Computed values

According to r²SCAN, ZrNi6Si4 in No. 187 has an interband ε2 (0.5 eV) of 49, an interband ε2 (0.75 eV) of 38, an interband ε2 (1 eV) of 23, an interband ε2 (1.25 eV) of 22, an interband ε2 (1.5 eV) of 22 and an interband ε2 (2 eV) of 18. At the r2SCAN+rVV10 level, BaAgAuGeS4 in No. 5 shows a vibrational free energy (50 K) of 31 meV/atom, a vibrational free energy (100 K) of 25 meV/atom, a vibrational free energy (200 K) of 2 meV/atom, a vibrational free energy (298 K) of -32 meV/atom, a vibrational free energy (600 K) of -177 meV/atom and a vibrational free energy (1000 K) of -429 meV/atom. According to r2SCAN+U, CuCoF4 in No. 140 has a hole mass (in the ab plane) of 18 m_e and a hole mass (along c) of 17 m_e. At the r2SCAN+U level, Ba2SrCr2O8 in No. 1 shows a bulk modulus of 80 GPa. According to GGA-PBEsol, AgAu2In in P4/mmm has a formation energy of -0.14 eV/atom. At the r2SCAN with HSE06 band edges level, Ag on the Cd site (AgCd) in Ag4CdSi2S7 in No. 9 (under the most favorable growth conditions for the defect) (remark: further charges may be stable) shows a formation energy with Fermi level at valence band top (charge +1) of 0.93 eV and a formation energy with Fermi level at valence band top (charge -1) of 0.76 eV. According to r²SCAN, La4Ru2Rh in No. 43 has an electrons per atom (filled shells, Rh 4d) of 8.4 and a band centre from the Fermi level (filled shells, Rh 4d) of -2.10 eV. At the HSE level, double perovskite Rb2KScF6 in No. 225 shows a calculated band gap of 8.68 eV. According to r²SCAN, NiIrZnGa in No. 216 has a states at the Fermi level per eV per atom of its element (Ni 3d) of 0.75, a states at the Fermi level per eV per atom of its element (Ir 5d) of 0.50, a states at the Fermi level per eV per atom of its element (Zn 3d) of 0.012, a states at the Fermi level per eV per atom of its element (Ga 4s) of 0.034 and a states at the Fermi level per eV per atom of its element (Ga 4p) of 0.25. According to r²SCAN, SrCaCu3 in No. 63 has a field gradient Vzz (Sr) of -3.12 ×10²¹ V/m², a field gradient's asymmetry (Sr) of 0.03, a quadrupole coupling size (Sr) of 23.0 MHz, a highest NQR line (Sr) of 3.84 MHz, a field gradient Vzz (Ca) of -0.94 ×10²¹ V/m² and a field gradient's asymmetry (Ca) of 0.06. According to HSE, Zn3CdHg4Te8 in No. 8 (remark: doubtful: it includes the strain energy of another functional's geometry) has an energy of mixing from CdHgTe2 and ZnHgTe2 in the P3m1 structure of 1.389 meV/atom. At the PBEsol+U+D3(BJ)-ATM level, zinc-blende ZnS (+2% uniaxial deformation along [001], cell otherwise fixed) shows a lowest optical phonon at the zone centre (negative if imaginary) of 284.4 cm⁻¹, a mean electronic relative permittivity of 5.847, a long-wavelength refractive index (mean over directions) of 2.418 and a birefringence (extraordinary less ordinary index) of 0.015. In the lab, unstrained ZnS (F-43m) shows a refractive index of 2.37 (at 589 nm). In the lab, unstrained ZnS (cubic, F-43m) shows an electronic permittivity of 5.13. In the lab, unstrained ZnS (wurtzite, P63mc) shows a size of the birefringence of 0.02. According to r²SCAN, Sr2CaPd4In3 in No. 115 has a reflectance (450 nm) of 41 %, a reflectance (550 nm) of 59 %, a reflectance (633 nm) of 65 % and a reflectance (650 nm) of 65 %. According to r²SCAN, the Au–Cu antisite pair in tetra-auricupride (CuAu) (charge: 0) has an energy to exchange two nearby atoms of 0.43 eV. According to r2SCAN+rVV10, Cs4KAt5 in No. 139 has an energy above hull of 46 meV/atom, a density of 4.67 g/cm³ and a formation energy with spin-orbit coupling of -1.434 eV/atom. At the r2SCAN with HSE06 band edges level, Cl on the O site (ClO) in scheelite-type strontium molybdate in No. 88 shows a zero phonon line (hole capture at charge 0) of 3.43 eV, a relaxation energy (hole capture at charge 0) of 0.84 eV, a mean phonon energy (hole capture at charge 0) of 82 meV, a lower bound on the Huang Rhys factor (hole capture at charge 0) of 10.3, a classical barrier to nonradiative capture (hole capture at charge 0) of 1.99 eV and an emission peak if radiative (hole capture at charge 0) of 2.59 eV.